Calculated properties

When LiNi3H4 [I4/mmm] is calculated with r2SCAN, the calculated density is 6.22 g/cc, the cohesive energy Ec is 3.24 eV atom⁻¹ and the total DOS at the Fermi energy is 0.288 per eV per atom.

When TbBiTe3 [R3m] is calculated with r2SCAN+rVV10, the calculated density is 7.21 g/cc and the E_hull (compound itself excluded from the hull) is 25 meV per atom.

We ran r2SCAN+rVV10 on Pb3(PO4)2 [C2] and found that its calculated density is 7.69 g/cc, its E_hull (compound itself excluded from the hull) is -16 meV per atom and its cohesive energy Ec is 5.12 eV atom⁻¹. Experiment gives Pb3(PO4)2 (low-temperature monoclinic, C2/c) a density of 7.38 g/cm³ (single crystal, directly measured density).

We ran PBEsol on Ba2CuO2Br [R-3m] and found that its calculated density is 4.933 g/cc, its mean nearest-neighbor separation is 2.313 angstrom, its lattice constant a is 4.254 angstrom, its lattice parameter c is 29.00 angstrom and its average distance from the Br site to its 6 nearest neighbors is 3.407 angstrom. In the lab, it shows a = 4.281, c = 29.417 Å (diffraction).

When MnPdI [R3m] is calculated with r2SCAN+rVV10, the calculated density is 7.31 g/cc, the E_hull (compound itself excluded from the hull) is 616 meV per atom, the cohesive energy Ec is 3.14 eV atom⁻¹ and the total DOS at the Fermi energy is 0.08 per eV per atom.

We ran r2SCAN+U on Ac2MnPdO6 [C2/m] and found that its calculated density is 9.03 g/cc and its E_hull (compound itself excluded from the hull) is 38 meV per atom.

When Li4Fe2Zr2O9 [Pmma] is calculated with r2SCAN+U, the calculated density is 4.15 g/cc and the E_hull (compound itself excluded from the hull) is 20 meV per atom.

We ran r2SCAN+U on RbPdCrF6 [Pmmm] and found that its calculated density is 4.29 g/cc.

When La6Ge2I3Br4 [C2/m] is calculated with r2SCAN+rVV10, the calculated density is 5.20 g/cc, the E_hull (compound itself excluded from the hull) is 29 meV per atom, the cohesive energy Ec is 4.60 eV atom⁻¹ and the total DOS at the Fermi energy is 0.34 per eV per atom.

When Pb2ZnTeO6 [R-3] is calculated with r2SCAN, the calculated density is 9.07 g/cc, the E_hull (compound itself excluded from the hull) is 33 meV per atom and the cohesive energy Ec is 3.94 eV atom⁻¹.

We ran r2SCAN on CdReCO6 [P-1] and found that its calculated density is 4.96 g/cc, its E_hull (compound itself excluded from the hull) is 89 meV per atom and its cohesive energy Ec is 5.23 eV atom⁻¹.

When BaAuBi [P63/mmc] is calculated with r2SCAN+rVV10, the calculated density is 9.33 g/cc, the cohesive energy Ec is 3.78 eV atom⁻¹ and the total DOS at the Fermi energy is 0.04 per eV per atom.

When KMn4NCl6 [Pma2] is calculated with r2SCAN+U, the calculated density is 2.74 g/cc and the E_hull (compound itself excluded from the hull) is 34 meV per atom.

When SCl4F2 [I-4] is calculated with r2SCAN+D4, the calculated density is 2.10 g/cc and the E_hull (compound itself excluded from the hull) is 210 meV per atom.

We ran r2SCAN on WTc2C3 [P-62m] and found that its calculated density is 11.53 g/cc, its cohesive energy Ec is 7.25 eV atom⁻¹ and its total DOS at the Fermi energy is 0.18 per eV per atom.

We ran r2SCAN+rVV10 on CaZrF6 [R-3] and found that its calculated density is 3.20 g/cc, its E_hull (compound itself excluded from the hull) is 72 meV per atom and its cohesive energy Ec is 5.81 eV atom⁻¹.

We ran r2SCAN on LaLu2Pt2 [P3m1] and found that its calculated density is 11.73 g/cc, its cohesive energy Ec is 5.87 eV atom⁻¹ and its total DOS at the Fermi energy is 0.398 per eV per atom.

When LiFeSnO4 [Pmc21] is calculated with r2SCAN+U, the calculated density is 5.29 g/cc and the E_hull (compound itself excluded from the hull) is 35 meV per atom. Experiment gives LiFeSnO4 (ramsdellite, Pnma) a density of 5.32 g/cm³ (powder, high-temperature form).

We ran r2SCAN on AcNpO4 [P21/c] and found that its calculated density is 9.30 g/cc, its E_hull (compound itself excluded from the hull) is -36 meV per atom and its cohesive energy Ec is 6.77 eV atom⁻¹.

When Ba7Co2O10 [I4/mmm] is calculated with r2SCAN, the calculated density is 6.08 g/cc and the cohesive energy Ec is 5.15 eV atom⁻¹.

We ran r2SCAN+rVV10 on InIr2Te4 [C2/m] and found that its calculated density is 8.52 g/cc, its cohesive energy Ec is 4.21 eV atom⁻¹ and its total DOS at the Fermi energy is 0.15 per eV per atom.

When RbLuTe2 [R-3m] is calculated with r2SCAN+rVV10, the calculated density is 5.99 g/cc, the E_hull (compound itself excluded from the hull) is -124 meV per atom and the cohesive energy Ec is 4.15 eV atom⁻¹.

When SnP2S7 [C2] is calculated with r2SCAN, the calculated density is 2.41 g/cc, the E_hull (compound itself excluded from the hull) is 15 meV per atom and the cohesive energy Ec is 3.38 eV atom⁻¹.

When NiSe6Br2 [P-1] is calculated with r2SCAN+rVV10, the calculated density is 4.92 g/cc, the E_hull (compound itself excluded from the hull) is 80 meV per atom and the cohesive energy Ec is 2.83 eV atom⁻¹.